Task: estimate the HSE06 result for C10H13NO in P1.
Answer: computed E_g^dir 5.23 eV and computed energy gap including spin-orbit interaction 5.17 eV

Q: What does HSE06 give for Al3MgNOF12 in P1?
A: The computed E_g^dir is 3.92 eV.

Task: estimate the HSE06 result for Zr3BiF15 in P-1.
Answer: computed E_g^dir 7.00 eV, computed energy gap including spin-orbit interaction 6.39 eV and computed spin-orbit-corrected direct band-gap energy 6.45 eV

Task: estimate the G0W0@r²SCAN result for NiPS3 in C2/m (on the r2SCAN+rVV10 structure).
Answer: computed E_g^dir 2.37 eV
As measured, it has an optical gap of 1.8 eV (roughly, the onset of absorption above weak d–d peaks, between 10 and 400 K, by spectroscopic ellipsometry, on a single crystal).

Q: What does GW (G0W0@r²SCAN) give for orthorhombic beryllium silicon nitride in Pna2_1?
A: The computed E_g^dir is 7.59 eV, the QP weight at the VBM is 0.82 and the CBM quasiparticle weight Z is 0.85.

Q: What does HSE06 give for scheelite-type sodium lanthanum tungstate in I-4?
A: The computed E_g^dir is 5.77 eV, the computed energy gap including spin-orbit interaction is 5.66 eV and the computed spin-orbit-corrected direct band-gap energy is 5.75 eV.
Experiment gives NaLaW2O8 (I41/a) an optical gap of 4.07 eV (powder, UV absorption spectroscopy).

Q: What does HSE06 give for OsCa3N3 in Cmcm?
A: The computed E_g^dir is 0.50 eV.

Q: What does r2SCAN give for Eu7Cl2F12 in P-6?
A: The computed E_g^dir is 0.86 eV.

Task: estimate the HSE06 result for C12H14Cl4N4O2Pt in P-1.
Answer: computed E_g^dir 2.79 eV, computed energy gap including spin-orbit interaction 2.47 eV and computed spin-orbit-corrected direct band-gap energy 2.48 eV

Task: estimate the HSE06 result for GdTaO3 in Amm2.
Answer: computed E_g^dir 2.49 eV, computed energy gap including spin-orbit interaction 2.36 eV, calculated density 9.92 g/cm^3 and energy above the convex hull of competing phases 46 meV/atom

Task: estimate the HSE06 result for PuPdHg2O6 in C2/m.
Answer: computed E_g^dir 2.00 eV

Q: What does HSE06 give for ScNbO4 in I41?
A: The computed E_g^dir is 3.93 eV, the calculated density is 4.71 g/cm^3 and the energy above the convex hull of competing phases is 34 meV/atom.
As measured, ScNbO4 (P2/c) has an optical gap of 4.8 eV (from a fit with excitons, not a Tauc plot, at room temperature, by diffuse reflectance, on a powder).

Task: estimate the HSE06 result for C2H7AgN6O in P2_1/c.
Answer: computed E_g^dir 4.52 eV and computed energy gap including spin-orbit interaction 4.50 eV

Task: estimate the HSE06 result for WCoO3F2 in Cmcm.
Answer: computed E_g^dir 3.96 eV and computed energy gap including spin-orbit interaction 3.93 eV

Task: estimate the HSE06 result for CsBC2F8 in P2_1/m.
Answer: computed E_g^dir 8.50 eV and computed energy gap including spin-orbit interaction 8.37 eV

Q: What does HSE06 give for Tl6IBr5 in C2/m?
A: The computed E_g^dir is 2.66 eV, the computed energy gap including spin-orbit interaction is 2.39 eV and the computed spin-orbit-corrected direct band-gap energy is 2.39 eV.

Q: What does r²SCAN+rVV10 give for Rb3TbY2Te6 in C2/m (remark: 4f levels left out)?
A: The computed E_g^dir is 2.21 eV, the computed energy gap including spin-orbit interaction is 1.31 eV and the computed spin-orbit-corrected direct band-gap energy is 2.09 eV.

Task: estimate the HSE06 result for Mn2BaTl3F9 in P-3m1.
Answer: computed E_g^dir 3.94 eV and computed energy gap including spin-orbit interaction 3.73 eV

Q: What does HSE06 give for Ru2Ba4Na2O11 in Amm2?
A: The computed E_g^dir is 1.35 eV.

Q: What does r2SCAN give for PtPdBa2O6 in P-3m1?
A: The computed E_g^dir is 1.89 eV and the computed energy gap including spin-orbit interaction is 1.45 eV.

Q: What does HSE06 give for Be2Zn2Se3S in C2?
A: The computed E_g^dir is 3.58 eV.

Q: What does r2SCAN give for RuCuCa2O6 in C2?
A: The computed E_g^dir is 0.22 eV.

Q: What does HSE06 give for C12H24Br2N6S3Zn in R3?
A: The computed E_g^dir is 5.32 eV and the computed energy gap including spin-orbit interaction is 5.30 eV.

Q: What does PBE0 give for niobium iron antimonide in F-43m?
A: The computed E_g^dir is 2.84 eV.